Computed values

Zn4SnTe5 [R-3m] / PBEsol / lowest ω_opt(Γ) (< 0 if imaginary): 26.20 cm⁻¹
BiFe2CrO6 [R3] / r2SCAN+U / volumetric mass density: 6.88 g/cm^3 / decomposition energy (negative if stable): 76 meV atom⁻¹
TlAgSr2Br6 [R3] / r2SCAN+rVV10 / energy offset between the first and second valence bands: 0.24 eV
SrNi2Si2N [I4/mmm], +1% uniaxial strain along [100] / PBEsol / calculated band gap E_g: 0.0 eV
IrSe2F [R3m], at 300 K / r2SCAN+rVV10 / lattice thermal conductivity κ_L: 9.7 W/(m·K) / k_L (no isotope scattering): 9.8 W/(m·K) / phonon thermal conductivity for a grain size of 100 nm: 5.4 W/(m·K) / lattice thermal diffusivity (D_lat): 5.2 mm²/s / constant-volume heat capacity: 1.85 MJ/(m³ K) / heat-capacity-weighted phonon–phonon linewidth in per cent of frequency: 1.7
GaSb/AlSb interface grown on In0.85Ga0.15As(110) / HSE06+SOC / conduction band discontinuity ΔE_c (positive if higher in AlSb): 0.0630 eV / valence band discontinuity ΔE_v (positive if higher in GaSb): 0.417 eV / calculated E_g(GaSb): 0.654 eV / calculated E_g(AlSb): 1.13 eV; vs measured: the interface of GaSb with AlSb: conduction band offset 0.51 eV (in size, (100) face, AlSb on GaSb(100), photoemission), valence band offset 0.4 eV (GaSb's edge is the higher, superlattice)
vacancy-ordered double perovskite rubidium hexachlorozirconate [Fm-3m] / r2SCAN+rVV10 / phonon free energy F_ph(50 K): 24 meV atom⁻¹ / phonon free energy F_ph(100 K): 17 meV atom⁻¹ / phonon free energy F_ph(200 K): -10 meV atom⁻¹ / phonon free energy F_ph(298 K): -48 meV atom⁻¹ / phonon free energy F_ph(600 K): -208 meV atom⁻¹ / phonon free energy F_ph(1000 K): -480 meV atom⁻¹
Ca2Ti3O8 [C2/m], temperature: 300, mass of: Ti, mass: 118.7 / Boltzmann equation in r2SCAN, with Ti's mass set to 118.7 / κ_l,avg (300 K, BTE, r2SCAN, mass of one element modified): 2.71 W/(m·K) / lattice thermal conductivity along the most conductive direction at 300 K (BTE, r2SCAN, atomic mass of one element changed): 3.21 W/(m·K) / lattice thermal conductivity along the least conductive direction at 300 K (BTE, r2SCAN, one element's atomic mass modified): 2.29 W/(m·K) / κ_L,max/κ_L,min at 300 K (r²SCAN, BTE, mass of one element modified): 1.40 / isotopically pure average lattice thermal conductivity at 300 K (r2SCAN, BTE, one element's mass changed): 2.72 W/(m·K) / mean relative phonon linewidth at 300 K (BTE, r2SCAN, one element's mass changed): 6.19 %
AlRhO2 [R-3m] / r2SCAN / average spin moment per Rh atom including induced moments: 0.34 μ_B
Ag3Hf3S8 [R-3m] / r2SCAN / optical reflectivity R at 450 nm: 34 % / optical reflectivity R at 550 nm: 28 % / optical reflectivity R at 633 nm: 26 % / optical reflectivity R at 650 nm: 26 %
K2Sm2USe6 [C2/m] / r2SCAN+rVV10 / absolute local spin moment on U with SOC included and 4f moments omitted: 1.88 μ_B
C15H20Cl2SiZr [P-1] / r2SCAN+rVV10 / principal component of the electric field gradient at the zirconium site: 3.18 ×10²¹ V/m² / zirconium electric field gradient (EFG) asymmetry parameter: 0.38 / size of the Zr NMR quadrupolar coupling C_Q: 13.5 MHz / highest NQR transition frequency for Zr: 3.95 MHz / principal component of the electric field gradient at the silicon site: 2.74 ×10²¹ V/m² / silicon electric field gradient (EFG) asymmetry parameter: 0.77
Ca2Au6Ge [P-3m1] / r2SCAN / bare Drude plasma energy: 5.10 eV / minimum unscreened plasma energy over polarizations: 4.05 eV / lowest bulk plasmon energy: 10.75 eV / −ε_1/ε_2 at 633 nm: 0.68 / solar absorptivity of the opaque material: 31 % / visible transmittance T_vis at a film thickness of 10 nm: 26 %
Sr3Pa2ZrN6 [C2/m] / r2SCAN / NN Zr–N separation: 2.34 angstrom / NN Pa–N separation: 2.35 angstrom / NN Sr–N separation: 2.69 angstrom
Ni6RhPt3 [P21/m] / r2SCAN / (ρλ)_max (worst transport axis): 11.1 ×10⁻¹⁶ Ω m² / degree of spin polarization of the current: 62 %
HfZrS3Se [Pm], -1% uniaxial strain along [001] / PET-OMat-S+D3(BJ) (machine-learned potential) / lowest ω_opt(Γ) (< 0 if imaginary): 66.81 cm⁻¹
WMoCuAl9 [P312] / PBEsol (remark: without LO-TO splitting) / highest-frequency Γ mode without LO–TO splitting: 392 cm⁻¹
GaAl2PSb2 [P3m1] / PET-OMAD-S (machine-learned potential) / lowest ω_opt(Γ) (< 0 if imaginary): 43.22 cm⁻¹
La2Pd5 [Cccm] / r2SCAN / bare Drude plasma energy: 2.68 eV / minimum unscreened plasma energy over polarizations: 1.97 eV / lowest bulk plasmon energy: 9.93 eV / solar absorptivity of the opaque material: 48 % / visible transmittance T_vis at a film thickness of 10 nm: 29 % / bandwidth of hyperbolic dispersion: 0.00 eV
MoPt3 [C2/m], elements: metals / r2SCAN / formation energy E_f of the most favorable swap defect between two different elements: 0.23 eV
HgRhTeO6 [C2/c] / r2SCAN / average spin moment per Rh atom including induced moments: 1 μ_B
Y3Al4 [Immm] / r2SCAN / imaginary dielectric function ε_2 (interband only) at 0.5 eV: 36 / imaginary dielectric function ε_2 (interband only) at 0.75 eV: 35 / imaginary dielectric function ε_2 (interband only) at 1 eV: 23 / imaginary dielectric function ε_2 (interband only) at 1.25 eV: 20 / imaginary dielectric function ε_2 (interband only) at 1.5 eV: 21 / imaginary dielectric function ε_2 (interband only) at 2 eV: 16
MgMnF4 [Cmmm] / r2SCAN+U / m_e*[001]: 0.51 m0 / m_e* along a: 0.53 m0 / m_e*[010]: 0.55 m0
ZrPdSi [P63mc] / r2SCAN / B_0: 155 GPa
TaNb [Fd-3m] / HSE06 / lowest ω_opt(Γ) (< 0 if imaginary): 148.4 cm⁻¹
LaNi5Ge2 [Immm] / r2SCAN / imaginary dielectric function ε_2 (interband only) at 0.5 eV: 75 / imaginary dielectric function ε_2 (interband only) at 0.75 eV: 54 / imaginary dielectric function ε_2 (interband only) at 1 eV: 47 / imaginary dielectric function ε_2 (interband only) at 1.25 eV: 36 / imaginary dielectric function ε_2 (interband only) at 1.5 eV: 29 / imaginary dielectric function ε_2 (interband only) at 2 eV: 16
Na3Ba2PaS6 [C2/m] / r2SCAN+SOC / valence-band spin-splitting energy: 0.00 meV / spin-splitting coefficient α_VB: 0.00 eV Å / spin splitting of the conduction band: 0.00 meV / conduction-band spin-splitting coefficient α: 0.00 eV Å
La4FeSb2Se10 [Pbcm] / r2SCAN0 / lattice parameter a: 15.666 angstrom / cell parameter along the b axis: 7.975 angstrom / unit-cell edge length c: 13.997 angstrom; vs measured: a = 15.596, b = 7.869, c = 13.96 Å (293 K, diffraction, on the paper's own axes)
ordered NiGe0.25Si0.75 [P21/m], at 300 K / r2SCAN (remark: metallic, and in good metals electrons carry most of the heat; the lattice part leaves out scattering by electrons, so may be too high) / κ_e at 300 K (Wiedemann–Franz, PBEsol): 74 W/(m·K) / lattice thermal conductivity along the a axis: 8.5 W/(m·K) / lattice thermal conductivity along the b axis: 7.5 W/(m·K) / c-axis lattice thermal conductivity: 7.7 W/(m·K)
BaIn2HfF8 [P2/m] / r2SCAN / volumetric mass density: 5.12 g/cm^3
Cu3POSe3 [Cm] / r2SCAN (remark: signs depend on the cell's orientation) / Pockels tensor component r31: -6.86 pm/V / Pockels tensor component r53: -6.79 pm/V / Pockels tensor component r11: -2.96 pm/V / Pockels tensor component r23: -1.26 pm/V / Pockels tensor component r42: 1.14 pm/V / Pockels tensor component r13: -1.04 pm/V
CsGd2CuTeS3 [Cmcm] / r2SCAN+rVV10 / principal component of the electric field gradient at the cesium site: 6.18 ×10²¹ V/m² / cesium electric field gradient (EFG) asymmetry parameter: 0.02 / size of the Cs NMR quadrupolar coupling C_Q: 0.513 MHz / highest NQR transition frequency for Cs: 0.110 MHz / principal component of the electric field gradient at the gadolinium site: 5.29 ×10²¹ V/m² / gadolinium electric field gradient (EFG) asymmetry parameter: 0.71